crystal & space group & case & functional & remark & result & measured \\
\hline
In3GaGe4O14 & R-3m & - & MACE-MPA-0 (machine-learned potential) & - & Voigt–Reuss–Hill shear modulus 67.69 GPa; E_Hill 180.8 GPa; highest zone-center phonon frequency of the computed cell 759.3 cm-1; VRH Poisson's ratio 0.336; longitudinal wave velocity of the polycrystalline aggregate 6.462 km s⁻¹; polycrystalline shear wave velocity 3.213 km s⁻¹ & - \\
SrMnO4B & Pnma & at 300 K & r2SCAN+U & - & frequency at 50% cumulative lattice thermal conductivity 64 cm-1; frequency at 90% cumulative lattice thermal conductivity 252 cm-1 & - \\
CdY2SiO6 & R-3 & - & DFT (r2SCAN) & - & wavenumber of the lowest-lying optical phonon at the Brillouin zone centre (negative if imaginary) 132.7 cm-1; orientationally averaged electronic relative permittivity ε_r,∞ 4.082; orientationally averaged refractive index in the long-wavelength limit 2.021; birefringence (n_e − n_o) -0.101 & - \\
AgHfVO5 & C2/c & electrons & r2SCAN + spin-orbit coupling & - & thermoelectric power (TEP) at 900 K with doping of 1e+18 per cubic centimetre -762 μV/K; thermoelectric power (TEP) at 900 K with doping of 1e+19 per cubic centimetre -564 μV/K; thermoelectric power (TEP) at 900 K with doping of 1e+20 per cubic centimetre -367 μV/K; thermoelectric power (TEP) at 900 K with doping of 1e+21 per cubic centimetre -179 μV/K & - \\
GaCd2AgS4 & I-42m & gallium-site silicon (Si_{Ga}), in the growth that favours it most & r2SCAN with HSE06 band edges & - & formation energy in the +1 charge state with the Fermi level at the valence band maximum -0.91 eV; formation energy in the 0 charge state with the Fermi level at the valence band maximum 1.17 eV & - \\
KTiPSe5 & C2/m & electrons & HSE06 + spin-orbit coupling & - & thermoelectric power (TEP) at 300 K with doping of 1e+18 per cubic centimetre -616 μV/K; thermoelectric power (TEP) at 300 K with doping of 1e+19 per cubic centimetre -418 μV/K; thermoelectric power (TEP) at 300 K with doping of 1e+20 per cubic centimetre -223 μV/K; thermoelectric power (TEP) at 300 K with doping of 1e+21 per cubic centimetre -43 μV/K & - \\
non-crystalline IGZO (Zn:Ga:In = 38:37:25) & - & - & r2SCAN+rVV10 & a learned potential made the glass & isochoric specific heat capacity from harmonic phonons at 100 K 0.204 kJ/(kg K); isochoric specific heat capacity from harmonic phonons at 150 K 0.293 kJ/(kg K); isochoric specific heat capacity from harmonic phonons at 200 K 0.360 kJ/(kg K); isochoric specific heat capacity from harmonic phonons at 250 K 0.410 kJ/(kg K); isochoric specific heat capacity from harmonic phonons at 300 K 0.446 kJ/(kg K); isochoric specific heat capacity from harmonic phonons at 400 K 0.492 kJ/(kg K) & - \\
Hf2CoRhSb2 & Pm & - & r2SCAN shifted to the HSE06 gap & - & calculated energy difference ΔE (absorption onset minus band gap) 0.85 eV; direct absorption edge (α = 10 μm⁻¹) 2.21 eV; 589 nm absorption coefficient due to k-conserving transitions 3.4 per μm; theoretical maximum power conversion efficiency of a 0.5 μm thick solar cell from direct absorption 13.0 % & - \\
WBaN3 & C2 & - & hybrid DFT (HSE06) & - & calculated smallest direct band-gap energy E_g,dir 2.25 eV; calculated band gap including spin-orbit coupling 1.62 eV; calculated lowest direct energy gap with spin–orbit effects 2.26 eV & - \\
perovskite ScNdO3 & - & on the r2SCAN structure & an optimally tuned hybrid & 4f levels left out & calculated bandgap 6.75 eV & ScNdO3 (Pnma): band gap = 5.52 eV (film, ellipsometry) \\
TiCuSi2 & P4/nmm & - & DFT-PBEsol & - & wavenumber of the lowest-lying optical phonon at the Brillouin zone centre (negative if imaginary) 148.1 cm-1 & - \\
Al4AgY3Ba4O15 & P6_3mc & - & DFT (r2SCAN) & - & E_form -3.19 eV/atom & - \\
Th2Ru2Tl & Cmmm & - & DFT (r2SCAN) & - & reflectivity for light of wavelength 450 nm 53 %; reflectivity for light of wavelength 550 nm 52 %; reflectivity for light of wavelength 633 nm 51 %; reflectivity for light of wavelength 650 nm 52 % & - \\
wurtzite CdS & - & +2% uniaxial strain along [0001] & r2SCAN+D3(BJ)-ATM & without LO-TO splitting & ω_max(Γ) 297 cm-1 & CdS (F-43m): highest zone-centre phonon = 246 cm⁻¹ (film, 4.1 nm, 100 K, in situ resonant Raman) \\
Mn2BaSi2O7 & C2/c & - & r2SCAN+U and HSE06 & - & highest LO frequency of the IR-active modes 1030 cm-1 & - \\
K6PbI8 & Fm-3m & - & r2SCAN+rVV10 & - & electric field gradient V_zz at K 0.37 ×10²¹ V/m²; K quadrupolar asymmetry parameter η_Q 0.57; K NQCC (absolute value) 0.547 MHz; position of the highest-frequency peak in the potassium NQR spectrum 0.288 MHz; electric field gradient V_zz at Pb 0.00 ×10²¹ V/m² & - \\
CrSi2 & I4/mmm & - & DFT (r2SCAN) & - & average volume per atom 11.6 Å^3/atom & CrSi2 (P6422): volume = 12.02 Å³/atom (diffraction) \\
YLiNaCl5 & C2/c & - & r2SCAN+rVV10 & - & E_form -2.38 eV/atom & - \\
LiMo2O9As & Pmmn & - & DFT (r2SCAN) & - & K/G 2.51; longitudinal acoustic velocity 4.87 km s⁻¹; S-wave velocity V_S 2.48 km s⁻¹; mean sound speed 2.78 km s⁻¹; Θ_D 343 K; theoretical minimum κ_L 0.93 W/(m K) & - \\
MnCoYBaO5 & Cm & - & r2SCAN+U & - & bulk modulus B_0 141 GPa & - \\
CuSbS3 & R-3 & antimony-site silicon (Si_{Sb}), in the growth that favours it most & r2SCAN+rVV10 with HSE06 band edges & further charges may be stable & defect formation energy with E_F halfway between the VBM and CBM 1.32 eV & - \\
Cu2LuO4 & I4_1/a & - & r2SCAN shifted to the HSE06 gap & - & n_∞ 2.63; optical permittivity ε_opt 6.94; n(589 nm) 3.64; optical anisotropy Δn in the long-wavelength limit 0.589; birefringence (λ = 589 nm) 0.762; direct absorption edge (α = 1 μm⁻¹) 1.89 eV & - \\
SrBaSeSO8 & P3m1 & +1% biaxial strain in the (10-10) plane & DFT (r2SCAN) & - & calculated bandgap 4.91 eV & - \\
SnPtY & Pnma & - & DFT (r2SCAN) & - & interband ε_2 at 3 eV 11; interband ε_2 at 5 eV 9.1 & - \\
MgP3O9 & Cc & - & hybrid DFT (HSE06) & - & calculated smallest direct band-gap energy E_g,dir 1.31 eV & - \\
PuURb2Se6 & Fm-3m & - & r2SCAN+rVV10 & - & reflectivity for light of wavelength 450 nm 26 %; reflectivity for light of wavelength 550 nm 22 %; reflectivity for light of wavelength 633 nm 20 %; reflectivity for light of wavelength 650 nm 20 % & - \\
Y4PTeSe2 & P2/m & - & DFT-PBEsol & - & average volume per atom 24.1 Å^3/atom & - \\
RbNa2SbO4 & I-42m & - & r2SCAN+D3(BJ) & doubtful & direction-averaged hole mass m_h (harmonic mean) 3.320 m0 & - \\
Pt8Mg & I4/mmm & platinum-site silver (Ag_{Pt}) (next to 1 Mg and 11 Pt), 1 in 24 & hybrid DFT (HSE06) & doubtful: it includes the strain energy of another functional's geometry & ΔE_sub 0.55 eV & - \\
ScY2N3 & P-3m1 & vacancy on the nitrogen sublattice (V_{N}), site 2d at 1/3 2/3 0.85 & r2SCAN with HSE06 band edges & further charges may be stable; Its formation energy is below zero at every Fermi level, so either the crystal takes up this defect in bulk, or a competing phase that would limit it isn't listed & zero-phonon line for electron capture in charge state +3 0.71 eV; lattice reorganization energy λ (e⁻ capture, initial q = +3) 0.45 eV; average vibrational quantum for electron capture by a centre of charge +3 54 meV; Huang–Rhys factor S (lower bound, electron capture, q = +3) 8.3; classical barrier for nonradiative electron capture in the +3 charge state 0.04 eV & - \\
C2/m Ni3Sn4(20-1) on Pnma SnS(100) & - & - & r2SCAN+rVV10 with HSE06 band edges & this method failed a lab check: a barrier's change between two metals on one substrate & E_c − E_F at the interface 0.745 eV; E_F − E_v at the interface 0.483 eV & - \\
SiSb & C2/m & - & hybrid DFT (HSE06) & - & calculated bandgap 0.95 eV & - \\